We ran HSE06 hybrid DFT on α-MoTe2 and found that its computed direct band gap is 1.401 eV. In the lab, MoTe2 (P63/mmc) shows a smallest direct gap of 1.06 eV (spectroscopic ellipsometry).

We ran B1WC on SnSi3 (R3m, #160) and found that its computed direct band gap is 1.123 eV.

When SnAl2Se (I-42d, #122) is calculated with LAK, the computed direct band gap is 1.371 eV.